First-principles data

According to r²SCAN+rVV10, AlGa2InO6 (P2_1/c) has a cell volume per atom of 11 Å3/atom. At the r²SCAN level, Ti4ZnGeN2 (P-6m2) shows a cell volume per atom of 13 Å3/atom. At the optB88-vdW level, RbCaCl3 (Pm-3m) shows a cell volume per atom of 31 Å3/atom. At the r²SCAN level, tetragonal palladium oxide (P4_2/mmc) shows a cell volume per atom of 13 Å3/atom. Experimentally, it has a volume of 12.23 Å³/atom (diffraction).